First-principles data

At the HSEsol level, Be₂Cd₃STe₄ [Imm2] (under an applied pressure of 2 GPa) shows a computed direct band gap of 1.812 eV.

According to HISS, cubic Hf3N4 [I-43d] has a computed direct band gap of 2.444 eV and a harmonic mean of the directional hole effective masses of 0.485 mₑ. Experiment gives it a band gap of 2.05 eV (soft X-ray absorption and emission spectroscopy).

At the CAM-B3LYP level, beta-beryllium oxide (under biaxial strain of +1% in the (110) plane) shows a computed direct band gap of 12.45 eV. In the lab, unstrained BeO (P63mc) shows a band gap of 10.5 eV.

At the LAK level, ordered K₀.₅Na₀.₅SrCl₃ [R3] shows a computed direct band gap of 5.838 eV.

At the HSE06 level, ScTaN₂O [Pmc2₁] shows a computed direct band gap of 3.044 eV.

At the HISS level, VBiO₅ [C2/c] shows a computed direct band gap of 3.277 eV and a harmonic mean of the directional hole effective masses of 2.371 mₑ.

At the HSE06 level, Si3GeSn2 [I-4m2] (+3% biaxial strain in the (001) plane, other dimensions held) shows a computed direct band gap of 0.522 eV.

At the r2SCANh level, MgBi₄O₈ [P1̄] shows a computed direct band gap of 2.007 eV and an optical transition energy (median) of 6.497 eV.